Calculated properties

hybrid DFT (HSE06) gives orthorhombic SrCaPb2O6 (space group Pmc21, No. 26) a K_0 of 132 GPa. r2SCAN+SOC gives orthorhombic Hf2ZrGa3 (space group Cmmm, No. 65) (+0.75% (001) biaxial strain) an average volume per atom of 18.4 Å³ per atom. DFT (r2SCAN) predicts that monoclinic Mg2MnSc3S8 (space group C2/m, No. 12) has an effective hole mass along a direction tilted 11° from the normal to the b–c plane of 0.86 m0, a b-axis hole effective mass of 2.1 m0 and a hole effective mass m_h* at 11° from [001] of 2.9 m0. DFT (r2SCAN) gives cubic ErTl3 (space group Pm-3m, No. 221) an average volume per atom of 26.0 Å³ per atom. Experimentally, it has a volume of 25.32 Å³/atom (diffraction). hybrid DFT (HSE06) predicts that O-site F next to O-site N in cubic Y2O3 (space group Ia-3, No. 206) (remark: F_O–N_O(+5) may not be converged) has a binding energy of the complex (Fermi level at the host's own trapped hole's level, positive means attraction) of -1.12 eV. LAK gives Sn2Ge5Se5Te2 (space group Imm2) (remark: doubtful: it includes the strain energy of another functional's geometry) a formation energy of -0.07 eV atom⁻¹. r2SCAN+rVV10 predicts that monoclinic C18H18O6Zn (space group C2, No. 5) has a b-axis hole effective mass of 1.4 m0, a m_h* (19° from c*) of 8.5 m0 and a hole band mass in a direction inclined at 19° to [100] of 34 m0. r2SCAN+U gives A-site-ordered perovskite CaCu3Mn4O12 (calculated at 600 K) a lattice thermal conductivity without isotope scattering of 7.9 W/m-K, a volumetric heat capacity at constant volume of 4.10 MJ/(m³ K), a heat-capacity-weighted anharmonic phonon linewidth as a percentage of frequency of 2.5 and a cubic anharmonic force as a percentage of the harmonic force at classical thermal displacements of 21. DFT (r2SCAN) gives Hf3Zn2Al4 (space group C2/m) a calculated E_g^SOC of 0.00 eV. hybrid DFT (HSE06) gives Hf-site Mg next to Hf-site Si in ordered Hf0.5Zr0.5O2 (space group Pc, No. 7) (ordered arrangement of the alloy atoms) (remark: some electrons of Mg_Hf–Si_Hf(-4) may be the host's own; Mg_Hf–Si_Hf(-4) may not be converged) a metastable E(3-/4-) - E_VBM of 5.19 eV and a metastable E_CBM - E(3-/4-) of 0.39 eV. r2SCAN+rVV10 predicts that MAX-phase Ti2AlN (0001)/monoclinic GaTe (20-1) (remark: this method failed a lab check: work of separation) has an interface separation energy of 2.13 J m⁻². DFT (r2SCAN) gives orthorhombic CoRhPd (space group Cmcm, No. 63) a local magnetic moment on Co of 2.23 μ_B, a local magnetic moment on Rh of 1.06 μ_B and a local magnetic moment on Pd of 0.33 μ_B. r2SCAN+U gives triclinic ordered W0.5Mo0.5O3 (space group P-1, No. 2) (remark: without LO-TO splitting) a maximum zone-center phonon frequency (no LO-TO splitting) of 1047 cm-1. hybrid DFT (HSE06) gives wolframite-type GaTaO4 (space group P2/c, No. 13) (+2% (001) biaxial strain) an average volume per atom of 10.8 Å³ per atom. DFT (r2SCAN) predicts that orthorhombic Zr2Fe2Al (space group Immm, No. 71) has a density of electronic states g(E) within roughly 0.2 eV on either side of the Fermi level of 0.643 states/eV per atom. DFT (r2SCAN) gives ilmenite-type MgGeO3 a slope of the CB edge energy vs. temperature at T = 300 K in a fixed cell of -0.27 meV/K, a fixed-lattice zero-point renormalisation of the conduction band edge of -215 meV and a CB edge energy shift ΔE_c at 300 K excluding lattice expansion of -251 meV. r2SCAN+U gives triclinic Ni9O10 (space group P-1, No. 2) (calculated at 300 K) a κ_ph ∥ a of 13 W/m-K, a lattice thermal conductivity along the b axis of 13 W/m-K and a lattice part of the thermal conductivity along c of 11 W/m-K. DFT (r2SCAN) gives orthorhombic KSrNb2O6F (space group Immm, No. 71) an average self-force constant of K of 34 N/m, an average self-force constant of Sr of 102 N/m, an average self-force constant of Nb of 586 N/m, an average self-force constant of O of 219 N/m and an average self-force constant of F of 89 N/m. r2SCAN+rVV10 with HSE06 band edges predicts that stannite Cu2CdSnTe4 (001) covered by cubic AlAs (100) has a barrier height for holes going from AlAs to Cu2CdSnTe4 of -0.10 eV and a barrier height for electrons going from Cu2CdSnTe4 to AlAs of 1.37 eV. hybrid DFT (HSE06) gives tetragonal Bi2O2Se (space group I4/mmm, No. 139) a calculated widest DOS gap near the Fermi level E_F of 1.103 eV and a calculated E_LUMO − E_HOMO of 1.103 eV. DFT (r2SCAN) predicts that monoclinic ZrTi2Ni3PdAs4 (space group Pm, No. 6) has a mean atoms-in-molecules (AIM) basin volume for Zr of 13.5 Å3, a mean atoms-in-molecules (AIM) basin volume for Ti of 10.4 Å3, a mean atoms-in-molecules (AIM) basin volume for Ni of 13.0 Å3, a mean atoms-in-molecules (AIM) basin volume for Pd of 17.9 Å3 and a mean atoms-in-molecules (AIM) basin volume for As of 20.3 Å3. DFT (r2SCAN) gives tetragonal HfNi7P2 (space group I4/mmm, No. 139) an average volume per atom of 12.1 Å³ per atom. r2SCAN+U gives orthorhombic MgCrF7 (space group Imma, No. 74) (remark: the magnetic order is undecided) a site magnetic moment (max.) of 0.86 μ_B, a magnetic polarization J of 0.09 T and an E(lowest non-FM order) − E(FM) of 0.0 meV per magnetic atom. DD-RSH-CAM predicts that Ge-site Al in α-quartz GeO2 has a PL band width W(300 K) for electron capture by the 0 state of 0.87 eV.